r2SCAN+rVV10 predicts that Ba₂CoIr (R3m, #160) has a Drude plasma energy ħΩ_p of 2.24 eV, an rms Fermi velocity ⟨v_F²⟩^(1/2) of 3.58 ×10⁵ m/s, a resistivity–mean free path product (ρλ) of 39.2 ×10⁻¹⁶ Ω m², a minimum plasma frequency of 1.90 eV, a maximum plasma energy ħω_p of 2.39 eV and a ρ × λ (best axis) of 33.6 ×10⁻¹⁶ Ω m².

HSE06 hybrid DFT predicts that Mg₂CuAlSe₄ (I4̄2m, #121) (-1.5% (100) biaxial strain) (remark: without LO-TO splitting) has a maximum zone-center phonon frequency (no LO-TO splitting) of 359 1/cm.

r2SCAN meta-GGA gives Nb₂RuB₂(101) (P4/mnc, #128) (outermost layer B, subsurface Nb) a direction-averaged surface stress (tensile positive) of 3.1 N/m.

r2SCAN meta-GGA predicts that Ti₃Ni₄Sb₄ (I4̄2m, #121) (for T = 300 K) has a median mean free path of heat-carrying phonons of 120 nm, a thermal-conductivity-weighted median phonon group velocity of 2.9 km s⁻¹ and a median lifetime of heat-carrying phonons of 39 ps.

r2SCAN meta-GGA gives CoNiP₆ (C2/m, #12) a volume per atom of 14 Å^3/atom.

GW (G₀W₀@r2SCAN) gives alpha-SnSe (Pnma, #62) a theoretical smallest direct band-gap energy E_g,dir of 1.55 eV, a renormalisation factor Z at the valence-band maximum of 0.77, a quasiparticle weight at the conduction band minimum of 0.79, a theoretical band gap with SOC of 1.28 eV and a theoretical min. direct gap (incl. SOC) of 1.53 eV. Experiment gives it a smallest direct gap of 1.3 eV and a band gap of 0.86 eV (layered orthorhombic, 298 K).

r2SCAN + spin-orbit coupling gives CaLaAuSe₃ (Cmcm, #63) a r2SCAN gap with SOC of 1.50 eV.

HSEsol predicts that Cu4AgAl5 (P4/mmm) (-2.4% uniaxial strain along [110]) (remark: doubtful: it relaxed to a cell whose proportions differ from the given one's by over 8%) has a theoretical band gap of 0.0 eV.

r2SCAN meta-GGA predicts that CdHfO₃ (Pnma, #62) has a bulk modulus B_0 of 189 GPa.

DFT-LDA gives CuPbBi (F4̄3m, #216) (external pressure of 3 GPa) a lowest zone-center optical phonon frequency (negative if imaginary) of 80.34 1/cm.

r2SCAN meta-GGA predicts that YHf₄Ru₅ (P4/mmm, #123) has a heat of formation of -0.8 eV per atom.

HSE06 hybrid DFT predicts that Ba₃SiO (Pm3̄m, #221) has a theoretical band gap of 0.0 eV. In the lab, Ba3SiO (orthorhombic inverse perovskite, Pnma) shows a band gap of 0.62 eV (ceramic, 300 K, diffuse reflectance).

DFT-LDA predicts that Mn₂Co₃Ga (P3̄m1, #164) has an average DOS within approximately ±0.4 eV of the Fermi level of 0.762 states/eV per atom, a spin polarization near the Fermi level of 65.96 % and a maximum spin magnetic moment on a single atom of 2.542 Bohr magnetons.

r2SCAN+U predicts that GeWF6 (R-3) has an ab-plane hole mass of 7.8 mₑ and a hole eff. mass (c direction) of 13 mₑ.

r2SCAN with HSE06 band edges gives a F substitutional on S in CaZnOS (P6₃mc, #186) (remark: further charges may be stable) a FWHM at 300 K of the luminescence from hole capture by a centre of charge -1 of 0.63 eV.

r2SCAN meta-GGA gives Zr₄MoPd₃ (P4/mmm, #123) a R(450 nm) of 42 %, a R(550 nm) of 53 %, a R(633 nm) of 62 % and a R(650 nm) of 63 %.

r2SCAN + spin-orbit coupling predicts that ZnMoN₂ (P6₃mc, #186) (remark: The undoped crystal's own electrons and holes change the coefficient by 10 μV/K or more up to 10¹⁹ per cm³ at 300 K, up to 10²⁰ at 600 K and up to 10²⁰ at 900 K, and the second set's often at heavier doping and lower temperature too. Those values, of which some even have their sign reversed, hang on the gap, and on giving electrons and holes the same relaxation time. r2SCAN usually makes a gap too narrow. HSE06 gives these bands a gap of 0.53 eV) has an intrinsic Seebeck coefficient at 600 K with DOS scattering of 63 μV/K and an intrinsic Seebeck coefficient at 900 K with DOS scattering of 60 μV/K.

r2SCAN meta-GGA predicts that CoPd (P4/mmm, #123) has a R(450 nm) of 61 %, a R(550 nm) of 66 %, a R(633 nm) of 69 % and a R(650 nm) of 69 %.

HSE06+D3 predicts that B₂S₂O₉ (C2, #5) (external pressure of 3 GPa) has a volume per atom of 10 Å^3/atom.

r2SCAN meta-GGA gives Ag₃SbS₄(100) (Pmn2₁, #31) (outermost layer AgS, subsurface AgSbS₂) an E_surf of 0.3 J m⁻².

r2SCAN+U+rVV10 gives Cu(NO₃)₂·6H₂O (P1̄, #2) a H–O nearest-neighbor distance of 0.97 Å, a N–O nearest-neighbor distance of 1.24 Å and a Cu–O nearest-neighbor distance of 1.96 Å.

r2SCAN+U gives La2MgVO6 (R-3) (remark: has imaginary modes) a largest imaginary phonon frequency of -476 1/cm and an ω_max of 728 1/cm.

r2SCAN meta-GGA predicts that Hf₆IrSn (R3̄, #148) has a CIE L* of 79, a CIELAB a* of -2, a b* value of 6 and a CIELAB chroma of 6.

r2SCAN meta-GGA predicts that ZrNiAl-type YPdAl has a superconducting gap Δ of 0.16 meV, a superconducting gap spread of 55 %, a London penetration length of 57 nm, a coherence length ξ of 400 nm, a Sommerfeld constant γ including the electron-phonon factor (1 + λ) of 7.2 mJ/(K² mol of formula units) and an electronic density of states N(E_F) for both spin directions of 0.68 per eV per atom.